Task: estimate the r2SCAN+rVV10 result for In₂SiS₃ in P1̄, no. 2.
Answer: enthalpy of formation -0.57 eV per atom

Task: estimate the r2SCAN result for Ti2VIr in P42/mmc.
Answer: enthalpy of formation -0.59 eV per atom

Q: What does r2SCAN+rVV10 give for CaMnSe2 in R-3m?
A: The enthalpy of formation is -1.58 eV per atom.

Task: estimate the r2SCAN+SOC result for TiV₂Ru in F4̄3m, no. 216.
Answer: enthalpy of formation -0.31 eV per atom

Task: estimate the BEEF-vdW, with its ensemble's spread result for B2 RhGa.
Answer: enthalpy of formation -0.66 eV per atom
When it is measured, the formation enthalpy is -146.4 kJ/mol (powder, high-temperature direct synthesis calorimetry).

Task: estimate the r2SCAN result for Y₂Co₁₅Al₂ in R3̄m, no. 166.
Answer: enthalpy of formation -0.13 eV per atom

Task: estimate the r2SCAN result for Ga2Se2Te in Immm.
Answer: enthalpy of formation -0.33 eV per atom

Task: estimate the r2SCAN result for Np₆PuN₁₂ in R3̄, no. 148.
Answer: enthalpy of formation -1.39 eV per atom

Q: What does OFR2 give for Ti4RuPd in P4/mmm (remark: doubtful: it includes the strain energy of another functional's geometry)?
A: The enthalpy of formation is -0.49 eV per atom.

Q: What does r2SCAN give for KWSbO6 in Ima2?
A: The enthalpy of formation is -2.07 eV per atom.

Q: What does PBEsol give for Ti₂SiGe in Pmmm, no. 47?
A: The enthalpy of formation is -0.56 eV per atom.

Q: What does r2SCAN+rVV10 give for Sr₃Bi₂F in Pnma, no. 62?
A: The enthalpy of formation is -1.85 eV per atom.